r2SCAN+rVV10 predicts that C10H5ClO3 (space group #2) has a pressure coefficient of the band gap dE_g/dP of -114 meV/GPa, a calculated band-gap deformation potential dE_g/d ln V of 1.59 eV, a calculated hydrostatic deformation potential of the lowest direct gap (dE/d ln V) of 1.29 eV and a bulk modulus B of 14.0 GPa.
r2SCAN+U gives KFe2Mo2O10H3 (space group #12) a pressure coefficient of the band gap dE_g/dP of -36.4 meV/GPa, a calculated band-gap deformation potential dE_g/d ln V of 1.83 eV, a calculated hydrostatic deformation potential of the lowest direct gap (dE/d ln V) of 1.68 eV, a volume dependence of the magnetic moment, ∂ln m/∂ln V of 0.04 and a bulk modulus B of 50.3 GPa.
r2SCAN+U predicts that Sr2InWO6 (space group #14) has a pressure coefficient of the band gap dE_g/dP of -8.3 meV/GPa, a calculated band-gap deformation potential dE_g/d ln V of 1.31 eV, a calculated hydrostatic deformation potential of the lowest direct gap (dE/d ln V) of 1.31 eV, a volume dependence of the magnetic moment, ∂ln m/∂ln V of 0.20 and a bulk modulus B of 158 GPa.
DFT-r2SCAN predicts that TlBa2YCu2O7 (space group #123) has a pressure coefficient of the band gap dE_g/dP of 1.6 meV/GPa, a calculated band-gap deformation potential dE_g/d ln V of -0.18 eV, a calculated hydrostatic deformation potential of the lowest direct gap (dE/d ln V) of -2.43 eV, a volume dependence of the magnetic moment, ∂ln m/∂ln V of 0.12 and a bulk modulus B of 111 GPa.
DFT-r2SCAN gives α-gallium fluoride a pressure coefficient of the band gap dE_g/dP of 96.3 meV/GPa, a calculated band-gap deformation potential dE_g/d ln V of -3.63 eV, a calculated hydrostatic deformation potential of the lowest direct gap (dE/d ln V) of -4.26 eV and a bulk modulus B of 37.7 GPa. When it is measured, the bulk modulus is 28 GPa (powder, angle-dispersive X-ray diffraction up to 10 GPa).
r2SCAN+U predicts that Mg14NiCrO16 (space group Pmmm) has a pressure coefficient of the band gap dE_g/dP of -15.5 meV/GPa, a calculated band-gap deformation potential dE_g/d ln V of 2.60 eV, a volume dependence of the magnetic moment, ∂ln m/∂ln V of 0.23 and a bulk modulus B of 168 GPa.
DFT-r2SCAN predicts that La2CuInSe5 (space group #62) has a pressure coefficient of the band gap dE_g/dP of 18.8 meV/GPa, a calculated band-gap deformation potential dE_g/d ln V of -1.28 eV, a calculated hydrostatic deformation potential of the lowest direct gap (dE/d ln V) of -1.28 eV and a bulk modulus B of 68.1 GPa.
DFT-r2SCAN gives RbBS3 (space group P21/c) a pressure coefficient of the band gap dE_g/dP of -4.8 meV/GPa, a calculated band-gap deformation potential dE_g/d ln V of 0.08 eV, a calculated hydrostatic deformation potential of the lowest direct gap (dE/d ln V) of -0.51 eV and a bulk modulus B of 16.9 GPa.
r2SCAN+rVV10 predicts that BiAs3S6 (space group P21/m) has a pressure coefficient of the band gap dE_g/dP of 19.3 meV/GPa, a calculated band-gap deformation potential dE_g/d ln V of -0.54 eV, a calculated hydrostatic deformation potential of the lowest direct gap (dE/d ln V) of 0.19 eV and a bulk modulus B of 27.9 GPa.
DFT-r2SCAN predicts that InGaMoO6 (space group #102) has a pressure coefficient of the band gap dE_g/dP of 4.1 meV/GPa, a calculated band-gap deformation potential dE_g/d ln V of -0.83 eV, a calculated hydrostatic deformation potential of the lowest direct gap (dE/d ln V) of -0.83 eV and a bulk modulus B of 201 GPa.
DFT-r2SCAN gives LaAg2BiO2Se2 (space group #99) a pressure coefficient of the band gap dE_g/dP of 66.9 meV/GPa, a calculated band-gap deformation potential dE_g/d ln V of -4.92 eV, a calculated hydrostatic deformation potential of the lowest direct gap (dE/d ln V) of -4.41 eV and a bulk modulus B of 73.5 GPa.
DFT-r2SCAN predicts that Ca2Os2O7 (space group #5) has a pressure coefficient of the band gap dE_g/dP of -5.0 meV/GPa, a calculated band-gap deformation potential dE_g/d ln V of 0.83 eV, a calculated hydrostatic deformation potential of the lowest direct gap (dE/d ln V) of 0.61 eV, a volume dependence of the magnetic moment, ∂ln m/∂ln V of 0.11 and a bulk modulus B of 165 GPa.